delta-CsSnI3 / HSE06 / calculated minimum direct band gap 2.76 eV
Li9Fe5O14 [P1] / r²SCAN+U / density ρ 3.13 g/cm3 / decomposition energy ΔEd (compound minus competing phases) 94 meV per atom
Ti3Mo2In [P4/mmm] / PBEsol with the coupling to phonons / electronic heat capacity coefficient γel 18.83 mJ/(mol K²)
bcc Ba / LDA / volume per atom 50 Å³/atom; vs experimental value: volume 63.44 Å³/atom (300 K, diffraction)